Simulation summary

* antifluorite K2O (space group Fm-3m): DFT (PBEsol) (remark: doubtful) α_V/3 (300 K) 33.12 ppm/K, Grüneisen parameter at 300 K 1.687
* TeZn, at 3 GPa: DFT (PBEsol) (remark: doubtful) α_V/3 (300 K) 5.112 ppm/K, Grüneisen parameter at 300 K 0.656 [experiment: TeZn (F-43m) at ambient pressure: linear thermal expansion coefficient 8.2 10⁻⁶/K (300 K); TeZn (zincblende, F-43m) at ambient pressure: Grüneisen parameter 0.07 (low-temperature limit, from thermal expansion)]
* CdHgS2 (space group R3m): DFT (PBEsol) (remark: doubtful) α_V/3 (300 K) 3.543 ppm/K
* wurtzite CdO (space group P63mc, No. 186): DFT (PBEsol) (remark: doubtful) α_V/3 (300 K) 0.025 ppm/K [experiment: CdO (NaCl type, Fm-3m): linear thermal expansion coefficient 13.4 10⁻⁶/K (mean coefficient on heating, labelled alpha-1000)]
* alpha-Ca: DFT (PBE) (remark: doubtful) α_V/3 (300 K) 21.10 ppm/K, Grüneisen parameter at 300 K 1.118 [experiment: linear thermal expansion coefficient 23 10⁻⁶/K (273 K), Grüneisen parameter 1.2]
* Si, at 2 GPa: DFT (PBE) (remark: doubtful) α_V/3 (300 K) 2.248 ppm/K [experiment: Si (diamond, Fd-3m) at ambient pressure: linear thermal expansion coefficient 2.59 10⁻⁶/K (300 K)]
* diamond-cubic Ge (space group Fd-3m): DFT (PBEsol) (remark: doubtful) α_V/3 (300 K) 5.839 ppm/K, Grüneisen parameter at 300 K 0.704 [experiment: linear thermal expansion coefficient 6.1 10⁻⁶/K (273 to 373 K), Grüneisen parameter 0.76 (high-temperature value, thermal expansion)]
* beta-HgS (space group F-43m, No. 216): DFT (PBEsol) (remark: doubtful) α_V/3 (300 K) 2.223 ppm/K [experiment: linear thermal expansion coefficient 7.7 10⁻⁶/K (zincblende, 300 K)]
* α2-AlTi3: DFT (PBEsol) (remark: doubtful: the k-mesh, or the interpolation on it, may be too coarse) α_V/3 (300 K) 7.983 ppm/K, in-plane (⊥ c) coefficient of linear thermal expansion at 300 K 7.929 ppm/K, linear thermal expansion coefficient parallel to the c axis at 300 K 8.092 ppm/K, Grüneisen parameter at 300 K 1.256 [experiment: linear thermal expansion coefficient 12 10⁻⁶/K (D0_19)]
* rock-salt BaSe (space group Fm-3m, No. 225), at 6 GPa: DFT (PBEsol) (remark: doubtful) α_V/3 (300 K) 7.359 ppm/K
* Hg3Te4Zn (space group P-43m, No. 215): DFT (PBEsol) (remark: doubtful) α_V/3 (300 K) 6.274 ppm/K
* body-centered cubic Rb, at 2 GPa: DFT (PBEsol) (remark: doubtful) α_V/3 (300 K) 21.98 ppm/K, Grüneisen parameter at 300 K 0.855 [experiment: Rb (Im-3m) at ambient pressure: linear thermal expansion coefficient 90 10⁻⁶/K (295 K); Rb (bcc, Im-3m) at ambient pressure: Grüneisen parameter 1.48]
* fcc La (space group Fm-3m, No. 225): DFT (PBEsol) (remark: doubtful) α_V/3 (300 K) 3.545 ppm/K, Grüneisen parameter at 300 K 0.223 [experiment: La (P63/mmc): linear thermal expansion coefficient 5 10⁻⁶/K (300 K, averaged over directions), Grüneisen parameter 0.7]
* galena (PbS) (space group Fm-3m, No. 225): DFT (PBEsol) (remark: doubtful) α_V/3 (300 K) 20.72 ppm/K [experiment: linear thermal expansion coefficient 20.3 10⁻⁶/K (cubic)]
* HgTe (space group F-43m, No. 216): DFT (PBEsol) (remark: doubtful) α_V/3 (300 K) 4.956 ppm/K [experiment: linear thermal expansion coefficient 4.75 10⁻⁶/K (300 K)]